Computed values

hafnium sulfide (HfS3) (space group P21/m, no. 11) by PET-OMat-S+D3(BJ) (machine-learned potential) (remark: without LO-TO splitting) → highest-frequency Γ mode without LO–TO splitting 520 cm^-1; vs experimental value: highest zone-centre phonon = 524 cm⁻¹ (monoclinic P2_1/m, single crystal, 300 K, Raman)
L12 ZrPt3 (space group Pm-3m, no. 221) by r²SCAN (remark: without LO-TO splitting) → highest-frequency Γ mode without LO–TO splitting 171 cm^-1
Rb2PbSe2O8 (space group R-3m, no. 166) by r²SCAN (remark: without LO-TO splitting) → highest-frequency Γ mode without LO–TO splitting 905 cm^-1
BSi2As (space group I-42d, no. 122), (001)-plane biaxial strain: +0.75% by PET-MAD-S 1.6+D3(BJ) (machine-learned potential) (remark: without LO-TO splitting) → highest-frequency Γ mode without LO–TO splitting 737 cm^-1
ZrTa2Rh9 (space group P-3m1), +2% uniaxial strain along [11-20], other dimensions held by PET-OMat-S (machine-learned potential) (remark: without LO-TO splitting) → highest-frequency Γ mode without LO–TO splitting 227 cm^-1
intermetallic PtNi (space group R-3m, no. 166), at the lattice parameters of CuNi by CHGNet 0.3.0 (machine-learned potential) (remark: without LO-TO splitting) → highest-frequency Γ mode without LO–TO splitting 342 cm^-1
CuSeO4·H2O (space group P-1) by r²SCAN (remark: without LO-TO splitting) → highest-frequency Γ mode without LO–TO splitting 3524 cm^-1
BaAg2Sn2 (space group I4/mmm) by HSE (remark: without LO-TO splitting) → highest-frequency Γ mode without LO–TO splitting 159 cm^-1
barium platinum vanadium oxide (BaPtV2O8) (space group P-3, no. 147) by r²SCAN (remark: without LO-TO splitting) → highest-frequency Γ mode without LO–TO splitting 948 cm^-1
magnesium copper silicide (MgCuSi) (space group P4/nmm, no. 129) by GGA-PBEsol (remark: without LO-TO splitting) → highest-frequency Γ mode without LO–TO splitting 330 cm^-1
Sr3Sc2O5Se (space group P4/mmm, no. 123) by r²SCAN (remark: without LO-TO splitting) → highest-frequency Γ mode without LO–TO splitting 744 cm^-1
palladium tin fluoride (PdSnF6) (space group R-3, no. 148) by PET-MAD-S 1.6 (machine-learned potential) (remark: without LO-TO splitting) → highest-frequency Γ mode without LO–TO splitting 528 cm^-1
cesium telluride (Cs2Te3) (space group Cmc21, no. 36) by r2SCAN+rVV10 (remark: without LO-TO splitting) → highest-frequency Γ mode without LO–TO splitting 165 cm^-1
Ba2MnTeO6 (space group Fm-3m, no. 225) by r2SCAN+U (remark: without LO-TO splitting) → highest-frequency Γ mode without LO–TO splitting 663 cm^-1
AlCu (space group P6/mmm), -2.4% uniaxial strain along [1-100] by r²SCAN (remark: doubtful: the k-mesh, or the interpolation on it, may be too coarse; without LO-TO splitting) → highest-frequency Γ mode without LO–TO splitting 361 cm^-1
Sr2CuInO3S (space group P4/nmm, no. 129), (001)-plane biaxial strain: +0.8% by GGA-PBEsol (remark: without LO-TO splitting) → highest-frequency Γ mode without LO–TO splitting 628 cm^-1